DFT results

formula, symmetry, case, observed, theory, cell volume per atom [Å³/atom]
hexagonal Sc5Sn3, P63/mcm, -, volume = 22.85 Å³/atom (diffraction), optB86b-vdW, 23.0
triclinic C6H7BrO3, P1, -, -, rVV10, 9.7
Co4CuAl5, P4/mmm, -, -, DFT (r2SCAN), 11.7
monoclinic Cu2SiS3, Cc, -, -, r2SCAN+D3(BJ)-ATM, 17.2
trigonal Gd6MgSi2S14, P3, -, -, DFT (r2SCAN), 21.3
Ti6CuP2, P-62m, -, -, TM, 14.8
orthorhombic TbFe6Ga6, Immm, -, -, DFT (r2SCAN), 14.2
tetragonal Zr4Ni3Al16, P4/mmm, -, -, DFT (r2SCAN), 16.2
orthorhombic ZrTiSi2, Pmm2, at 6 GPa, -, DFT (PBEsol), 15.2
monoclinic La3Pd2Ge4, C2/m, +1% uniaxial strain along [010], -, DFT (PBEsol), 22.5
monoclinic K2La2SnS6, C2/m, -, -, r2SCAN+rVV10, 29.3
tetragonal ScPt5Ge, P4/mmm, -, -, DFT (r2SCAN), 16.1
Zr6RuRh, I4/mmm, -, -, r2SCAN+rVV10, 19.9
triclinic Ca16Fe5Ti11O47, P1, -, -, r2SCAN+U, 11.3
triclinic C15H13NO4, P-1, -, -, r2SCAN+rVV10, 8.8
RbICl2, R-3m, -, -, r2SCAN+rVV10, 32.0
orthorhombic Zr2TaC3, Immm, -, -, MS-B86bl, 12.3
Sr3Au2Ge2, C2/m, -, -, DFT (r2SCAN), 27.9
TaCo3, Pmmn, -, TaCo3 (Pm-3m): volume = 12.36 Å³/atom (diffraction), PET-OMat-S (machine-learned potential), 12.1
Ba2SnBi2, C2/m, -, -, DFT (PBEsol), 38.3
rhombohedral SrCa2Pd9, R-3m, -, -, DFT (PBEsol), 18.2
orthorhombic MgCd2MnTe4, Pmm2, -, -, r2SCAN+rVV10, 33.4
orthorhombic Rb2PtAs2, Cmcm, -, -, r2SCAN+rVV10, 29.9
Ce2Pt9Al16, Immm, -, -, DFT (r2SCAN), 16.8